First-principles data

RbTiSn₂Cl₈ (P-1) by r²SCAN+U+rVV10 -> average volume per atom 28 Å3/atom
Al₂BP₃ (I-4m2), [001], [110] shear strain component = +4.5% by DFT-PBEsol -> lowest ω_opt(Γ) (< 0 if imaginary) 117.7 1/cm, direction-averaged lattice contribution to the thermal conductivity at 300 K 40.51 W/(m·K), κ_lat ⊥ c at 300 K 43.74 W/(m·K), lattice thermal conductivity (κxx + κyy + κzz)/3 at 300 K with one isotope per element 40.81 W/(m·K)
La₃SiN₃Se₂ (R-3) by DFT-r2SCAN -> energy above the hull (EAH) 0.0 meV/atom, E_coh per atom 5.93 eV per atom, crystallographic density Dx 5.68 g/cm3
RbCuZrS3 (Cmcm), on the r2SCAN structure by mTASK -> calculated Eg 1.3 eV [observed: band gap 1.44 eV (diffuse reflectance)]
Zn₆SeTe₅ (Pm), neutral Zn on the Te site (Zn(Te)) (site 2 of 5), 24 atoms/cell by r²SCAN+SOC -> calculated gap between the highest occupied and lowest unoccupied levels 0.000 eV
cesium molybdenyl iodate (Pna2₁) by DFT-r2SCAN -> high-frequency dielectric constant ε∞ 3.78, ionic permittivity 8.88, real part of the refractive index 1.94, birefringence 0.090, electronic zero-frequency reflectivity R(0) 0.103, electronic polarisability 17.8 Å³ per formula unit
amorphous Al2O3, interstitial Fe by DFT-HSE06 (remark: this method missed its lab check; a learned potential made the glass) -> trap level σ over sites (vertical transition +3 → +2, energies from Ev) 0.35 eV, trap level σ over sites (vertical transition +2 → +1, energies from Ev) 0.43 eV, trap level σ over sites (vertical transition +1 → +2, energies from Ev) 0.60 eV, trap level σ over sites (vertical transition 0 → +1, energies from Ev) 0.42 eV
bytízite (Cu₃SbSe₃) by DFT-HSE06 -> calculated Eg (direct) 1.52 eV, calculated band gap with SOC 1.27 eV, calculated minimum direct band gap with spin-orbit coupling 1.47 eV [observed: optical gap 0.95 eV (roughly, from a Tauc plot for an indirect gap, at room temperature, by optical absorption, on a powder)]